According to DFT (PBEsol), KLaO₂ [R-3m, no. 166] has a lowest zone-centre optic mode frequency (negative when imaginary) of 88.58 cm-1, an average linear CTE at 300 K of 14.21 ppm/°C, an in-plane (⊥ c) coefficient of linear thermal expansion at 300 K of 9.309 ppm/°C, a linear thermal expansion coefficient parallel to the c axis at 300 K of 24.00 ppm/°C, a Grüneisen parameter at 300 K of 1.407 and a C_P(T = 300 K) of 91.52 J/(mol K). At the DFT (PBEsol) level, SrRh₂Ge₂ [I4/mmm, no. 139] shows a lowest zone-centre optic mode frequency (negative when imaginary) of 125.2 cm-1, an average linear CTE at 300 K of 10.96 ppm/°C, a Grüneisen parameter at 300 K of 1.469, a C_P(T = 300 K) of 120.40 J/(mol K) and a standard entropy at 298.15 K of 168.05 J/(mol K). According to PET-OMat, quasi-harmonic to first order, at constant pressure (on a structure that the potential relaxed and DFT didn't), CrReO₄F₂ [P1, no. 1] has a constant-pressure heat capacity at 300 K from a machine-learning potential of 152.0 J/(mol K). At the PET-OMat, by thermodynamic integration level, LuNi₂Si₂ [I4/mmm, no. 139] shows a m.p. (universal ML force field) of 1752 K, a ΔH_fus (uMLIP) of 165.5 kJ/mol and a ΔV/V on melting (uMLIP) of 7.4 %. At the PET-OMAD, anharmonic (SCPH), at 300 K, on a structure that the potential relaxed and DFT didn't level, defect chalcopyrite mercury indium selenide (HgIn2Se4) (temperature: 300) shows an equilibrium volume at 300 K (SCPH, MLIP) of 28.47 Å3/atom and a lattice vibrational entropy at T = 300 K (SCPH, ML force field) of 304.5 J/(mol K). When it is measured, the volume is 28.00 Å³/atom (diffraction). At the PET-MAD, harmonic (on a structure that the potential relaxed and DFT didn't) level, Ba₂SnCl₆ [P31m, no. 157] shows an edge ratio ν_high/ν_low of the lowest-lying vibrational band gap predicted by an ML potential (1 for a gapless spectrum) of 1.06, a zero-point energy from a machine-learned potential of 22.3 meV per atom, a harmonic lattice entropy at 298 K from ML force field phonons of 378.0 J/(mol K) and a MLIP harmonic C_V(298 K) of 216.9 J/(mol K). At the PET-OMat, harmonic (on a structure that the potential relaxed and DFT didn't) level, Na₂Co₅I₁₂ [P2/m, no. 10] shows an edge ratio ν_high/ν_low of the lowest-lying vibrational band gap predicted by an ML potential (1 for a gapless spectrum) of 1, a zero-point energy from a machine-learned potential of 15.7 meV per atom, a harmonic lattice entropy at 298 K from ML force field phonons of 967 J/(mol K) and a MLIP harmonic C_V(298 K) of 466 J/(mol K). According to PET-OMAD-S (machine-learned potential), zinc blende indium mononitride (InN) has an average linear CTE at 300 K of 4.024 ppm/°C, a Grüneisen parameter at 300 K of 0.753, a C_P(T = 300 K) of 39.36 J/(mol K) and a standard entropy at 298.15 K of 46.18 J/(mol K). When InN (P63mc) is measured, the standard entropy is 10.4 cal/(mol K) (298.15 K). When InN (wurtzite, P63mc) is measured, the linear thermal expansion coefficient is 3.8 10⁻⁶/K (298 K) and the heat capacity is 41.8 J/(mol K) (300 K). According to a learned potential, quasi-harmonic to first order, at constant pressure, on a structure that the potential relaxed and DFT didn't, TbNi₂Ge₂ [P4/nmm, no. 129] has a constant-pressure heat capacity at 300 K from a machine-learning potential of 119.5 J/(mol K). According to r2SCAN, harmonic, YAgS₂ [R-3m, no. 166] has an upper-to-lower edge frequency ratio of the lowest phonon band gap (r2SCAN, 1 if no gap) of 1.06, a DFT-r2SCAN zero point energy of 28.4 meV per atom and a r²SCAN-calculated S_vib at 298 K of 158.0 J/(mol K). At the a learned potential, harmonic, at constant volume, on a structure that the potential relaxed and DFT didn't level, NbBi₄ [P4/mcc, no. 124] shows a MLIP harmonic C_V(298 K) of 122.5 J/(mol K). According to harmonic phonons in HSE06 (as a correction to r2SCAN's), sulvanite Cu3VS4 [P-43m] (element: Cu) has an upper edge divided by lower edge of the lowest-frequency gap in the HSE06 phonon spectrum (set to 1 without a gap) of 1.27, a harmonic ZPVE at the HSE06 level of 43.3 meV per atom, a HSE06 vibrational entropy S_vib at 298 K of 226.4 J/(mol K), a C_V (298 K, harmonic, HSE06) of 176.0 J/(mol K), a centroid of the Cu partial vibrational density of states (VDOS) in HSE06 of 134 cm-1 and an average Cu force constant calculated with the HSE06 hybrid functional of 85 N/m.